First-principles data

With PBEsol, harmonic, we obtain for kesterite Cu2ZnGeS4 [I-4] a ratio of the lowest phonon gap's upper edge to its lower (1 if there is no gap) by PBEsol of 1.38, a zero-point energy by PBEsol of 39.9 meV per atom and a vibrational entropy at 298 K by PBEsol of 236.8 J/(mol K).

With DFT-PBEsol, we obtain for PbAs2O6 [P-31m, trigonal] a lowest optical phonon at the zone centre (negative if imaginary) of 84.75 cm⁻¹, a mean linear thermal expansion coefficient at 300 K of 6.949 10⁻⁶/K, a mean Grüneisen parameter at 300 K of 1.030, a heat capacity at constant pressure at 300 K of 164.34 J/(mol K) and an entropy at 298.15 K of 174.06 J/(mol K).

Calculations on CaHSeI [Ima2, orthorhombic] with r2SCAN, quasi-harmonic to first order, at constant pressure, with the electrons' part, if any yield a heat capacity at constant pressure at 300 K by r2SCAN of 87.2 J/(mol K).

Calculations on rock-salt lanthanum phosphide (LaP) with PET-OMAD-S (machine-learned potential) yield a mean linear thermal expansion coefficient at 300 K of 16.45 10⁻⁶/K, a mean Grüneisen parameter at 300 K of 2.294, a heat capacity at constant pressure at 300 K of 49.54 J/(mol K) and an entropy at 298.15 K of 76.96 J/(mol K). As measured, it has a heat capacity of 44.36 J/(mol K) (single crystal, 300 K, relaxation calorimetry).

Calculations on SrPtAs [P63/mmc] with PBEsol with the coupling to phonons yield a Sommerfeld coefficient γ of 8.94 mJ/(mol K²). As measured, it has a Sommerfeld coefficient of 7.32 mJ/(mol K²).

With PBEsol, quasi-harmonic to first order, at constant pressure, with the electrons' part, if any, we obtain for DyScCuAg3 [P4mm] a heat capacity at constant pressure at 300 K by PBEsol of 150.0 J/(mol K).

Calculations on rock-salt titanium carbide (TiC) (under 3 GPa) with DFT-PBEsol yield a mean linear thermal expansion coefficient at 300 K of 5.110 10⁻⁶/K, a mean Grüneisen parameter at 300 K of 1.512, a heat capacity at constant pressure at 300 K of 33.76 J/(mol K) and an entropy at 298.15 K of 23.50 J/(mol K). Experiment gives TiC (Fm-3m) at ambient pressure a linear thermal expansion coefficient of 7.74 10⁻⁶/K (285 to 543 K), a heat capacity of 8.08 cal/(mol K) (298.15 K, low-temperature calorimetry) and a standard entropy of 5.79 cal/(mol K) (S(298.15 K) - S(0 K)).

With DFT-PBEsol, we obtain for In3GaAs4 [P-4m2, tetragonal] a lowest optical phonon at the zone centre (negative if imaginary) of 47.91 cm⁻¹, a mean linear thermal expansion coefficient at 300 K of 5.564 10⁻⁶/K, a mean Grüneisen parameter at 300 K of 0.660, a heat capacity at constant pressure at 300 K of 190.16 J/(mol K) and an entropy at 298.15 K of 302.40 J/(mol K).

Calculations on InGa2AlP4 [I-42m] with DFT-PBEsol yield a lowest optical phonon at the zone centre (negative if imaginary) of 86.49 cm⁻¹, a mean linear thermal expansion coefficient at 300 K of 4.013 10⁻⁶/K, a mean Grüneisen parameter at 300 K of 0.571, a heat capacity at constant pressure at 300 K of 174.32 J/(mol K) and an entropy at 298.15 K of 214.00 J/(mol K).

With DFT (LDA), we obtain for B1 sodium bromide (NaBr) a mean linear thermal expansion coefficient at 300 K of 34.44 10⁻⁶/K, a mean Grüneisen parameter at 300 K of 1.664, a heat capacity at constant pressure at 300 K of 50.84 J/(mol K) and an entropy at 298.15 K of 82.46 J/(mol K). As measured, it has a linear thermal expansion coefficient of 42 10⁻⁶/K (rocksalt, 293 K), a Grüneisen parameter of 1.56 (298.15 K, thermodynamic), a heat capacity of 50.8 J/(mol K) (275.63 K) and a standard entropy of 86.8 J/(mol K) (298.15 K, evaluated compilation).

Calculations on Zr5SiBi3 [P63/mcm] with PBEsol, quasi-harmonic to first order, at constant pressure, with the electrons' part, if any yield a heat capacity at constant pressure at 300 K by PBEsol of 219.6 J/(mol K).

Calculations on PtGeS [R3, rhombohedral] with PBEsol, harmonic, at constant volume yield a harmonic heat capacity at 298 K by PBEsol of 67.2 J/(mol K).

With DFT-PBEsol, we obtain for O3-NaRhO2 a lowest optical phonon at the zone centre (negative if imaginary) of 175.1 cm⁻¹, a mean linear thermal expansion coefficient at 300 K of 11.19 10⁻⁶/K, a mean Grüneisen parameter at 300 K of 1.392, a heat capacity at constant pressure at 300 K of 78.96 J/(mol K) and an entropy at 298.15 K of 71.12 J/(mol K).

Calculations on LuAu2 [I4/mmm, tetragonal] with a learned potential, harmonic, on a structure that the potential relaxed and DFT didn't yield a ratio of the lowest phonon gap's upper edge to its lower (1 if there is no gap) by a learned potential of 1, a zero-point energy by a learned potential of 17.7 meV per atom and a vibrational entropy at 298 K by a learned potential of 138.3 J/(mol K).

With r2SCAN+rVV10, harmonic, we obtain for Zr5Ti9S28 [P2/m, monoclinic] a ratio of the lowest phonon gap's upper edge to its lower (1 if there is no gap) by r2SCAN of 1, a zero-point energy by r2SCAN of 42.3 meV per atom and a vibrational entropy at 298 K by r2SCAN of 1138 J/(mol K).

Calculations on MgZn2N2 [P-3m1, trigonal] (temperature: 300) with self-consistent phonons (a learned potential corrected by r2SCAN, on DFT's structure as the potential relaxed it when warm) yield a vibrational entropy at 300 K by SCPH in a potential corrected to r2SCAN of 112.5 J/(mol K) and a temperature from which it is stable by SCPH in a potential corrected to r2SCAN of 0.0 K.

Calculations on wurtzite manganese(II) oxide (MnO) with harmonic phonons (r2SCAN+U, with PBE+U's Born charges) yield a mean phonon frequency by r2SCAN+U of 294 cm⁻¹, a top of the phonon spectrum by r2SCAN+U of 548 cm⁻¹, a zero-point energy by r2SCAN+U of 54.8 meV per atom and a harmonic heat capacity at 298 K by r2SCAN+U of 41.0 J/(mol K). In the lab, MnO (Fm-3m) shows a heat capacity of 45.4 J/(mol K) (298 K).

Calculations on ZrMoP [P-62m, hexagonal] with a learned potential, quasi-harmonic to first order, at constant pressure, on a structure that the potential relaxed and DFT didn't yield a heat capacity at constant pressure at 300 K by a learned potential of 66.9 J/(mol K).

Calculations on Ga2InAs2Sb [I-4m2] with DFT-PBEsol yield a lowest optical phonon at the zone centre (negative if imaginary) of 52.14 cm⁻¹, a mean linear thermal expansion coefficient at 300 K of 6.126 10⁻⁶/K, a mean Grüneisen parameter at 300 K of 0.714, a heat capacity at constant pressure at 300 K of 142.50 J/(mol K) and an entropy at 298.15 K of 223.62 J/(mol K).

Calculations on KAcPoTe [P-6m2, hexagonal] with PBEsol, quasi-harmonic to first order, at constant pressure yield a heat capacity at constant pressure at 300 K by PBEsol of 100.8 J/(mol K).

With a learned potential, quasi-harmonic to first order, at constant pressure, on a structure that the potential relaxed and DFT didn't, we obtain for Mg2Ir5BeB2 [P4/mbm, tetragonal] a heat capacity at constant pressure at 300 K by a learned potential of 214 J/(mol K).

With r2SCAN, harmonic, we obtain for Ta9O21(PO4) [I-4] a ratio of the lowest phonon gap's upper edge to its lower (1 if there is no gap) by r2SCAN of 1.03, a zero-point energy by r2SCAN of 73.4 meV per atom and a vibrational entropy at 298 K by r2SCAN of 672 J/(mol K).

Calculations on defect chalcopyrite cadmium thiogallate (CdGa2S4) [I-4, tetragonal] with DFT-PBEsol yield a lowest optical phonon at the zone centre (negative if imaginary) of 81.34 cm⁻¹, a mean linear thermal expansion coefficient at 300 K of 7.850 10⁻⁶/K, a mean Grüneisen parameter at 300 K of 0.577, a heat capacity at constant pressure at 300 K of 157.85 J/(mol K) and an entropy at 298.15 K of 213.43 J/(mol K). When it is measured, the heat capacity is 162 J/(mol K) (300 K) and the standard entropy is 226.1 J/(mol K) (298 K, heat capacity integration).

With DFT-PBEsol, we obtain for hcp Ru [P63/mmc] an entropy at 298.15 K of 27.48 J/(mol K). Measurements on it find a standard entropy of 28.5 J/(mol K) (298.15 K, evaluated compilation).

With DFT-PBEsol, we obtain for IrHg2 [P4/mmm, tetragonal] an entropy at 298.15 K of 138.54 J/(mol K).

Calculations on Zr3V2Ge3B [P63/mcm] with a learned potential, quasi-harmonic to first order, at constant pressure, on a structure that the potential relaxed and DFT didn't yield a heat capacity at constant pressure at 300 K by a learned potential of 200.7 J/(mol K).

With r2SCAN, quasi-harmonic to first order, at constant pressure, with the electrons' part, if any, we obtain for La4Ge3 [I-43d] a heat capacity at constant pressure at 300 K by r2SCAN of 172.9 J/(mol K).

Calculations on GaInBP3 [P3m1, trigonal] with DFT-PBEsol yield an entropy at 298.15 K of 147.54 J/(mol K).

Calculations on CaO (quicklime) with DFT-PBEsol yield a mean linear thermal expansion coefficient at 300 K of 11.82 10⁻⁶/K, a mean Grüneisen parameter at 300 K of 1.599, a heat capacity at constant pressure at 300 K of 42.88 J/(mol K) and an entropy at 298.15 K of 40.20 J/(mol K). When CaO (Fm-3m) is measured, the linear thermal expansion coefficient is 13 10⁻⁶/K (mean value up to 1200 C), the Grüneisen parameter is 1.27, the heat capacity is 42.18 J/(mol K) (300 K) and the standard entropy is 9.5 cal/(mol K) (298 K, heat capacity measurements).

With PBEsol, harmonic, at constant volume, we obtain for U2V [P6/mmm] a harmonic heat capacity at 298 K by PBEsol of 71.1 J/(mol K).

With PBEsol, harmonic, at constant volume, we obtain for ThSe (thorium monoselenide) [Pm-3m, cubic] (element: Th) a harmonic heat capacity at 298 K by PBEsol of 48.4 J/(mol K).

With PBEsol, quasi-harmonic to first order, at constant pressure, with the electrons' part, if any, we obtain for TiSnS3 [Pnma, orthorhombic] a heat capacity at constant pressure at 300 K by PBEsol of 116.5 J/(mol K).